Calculated properties

monoclinic Al₃As₃BP (Cm, monoclinic) was studied in DFT (PBEsol), where its bulk modulus B equals 86 GPa.
Mn2RuC6As6 (P-31m) was studied in HSE06 hybrid DFT, where its bulk modulus B equals 21 GPa.
Ba2NdBiO6 (C2/m) was studied in r2SCAN meta-GGA, where its bulk modulus B equals 120 GPa.
hexagonal TiO (titanium(II) oxide) (P6̄2m, hexagonal) was studied in r2SCAN meta-GGA, where its bulk modulus B equals 234 GPa.
Within r2SCAN meta-GGA, Sr3Sn2O7 (I4/mmm) is found to have a bulk modulus B of 140 GPa.
monoclinic Cu₃O₁₄P₄Zn (P2₁/c, monoclinic) was studied in r2SCAN meta-GGA, where its bulk modulus B equals 58 GPa.
Within r2SCAN meta-GGA, orthorhombic FeLa₂N₃ (Immm, orthorhombic) is found to have a bulk modulus B of 156 GPa.
xenotime holmium(III) phosphate was studied in r2SCAN meta-GGA, where its bulk modulus B equals 157 GPa. In experiments on HoPO4 (I41/amd), the bulk modulus is 152 GPa (zircon, single crystal, 300 K, high-pressure single-crystal XRD).
triclinic AsO₄₇Zr₂₄ (P1, triclinic) was studied in DFT (PBEsol), where its bulk modulus B equals 177 GPa.
monoclinic Au₂SeSnTe₃Zn (Cm, monoclinic) was studied in DFT (PBEsol), where its bulk modulus B equals 54 GPa.
Within r2SCAN meta-GGA, rhombohedral Al₄Pt₃Rh (R3, rhombohedral) is found to have a bulk modulus B of 201 GPa.
Within PET-OMat-S (machine-learned potential), V2W4C3N3 (P3m1) (on the lattice of Nb2W4C3N3) is found to have a bulk modulus B of 251 GPa.
orthorhombic GeNiPd₅Si₂ (Amm2, orthorhombic) was studied in DFT (PBEsol), where its bulk modulus B equals 191 GPa.
Within PET-OMAD-S (machine-learned potential), monoclinic Ag₂HgS₃SiTe (Cm, monoclinic) is found to have a bulk modulus B of 50 GPa.
cubic boron monoarsenide was studied in r²SCAN+rVV10, where its bulk modulus B equals 143 GPa. When it is measured, the bulk modulus is 142 GPa (cubic, single crystal).
Within r2SCAN meta-GGA, tetragonal AlNi₅SiTe₂ (I4mm, tetragonal) is found to have a bulk modulus B of 114 GPa.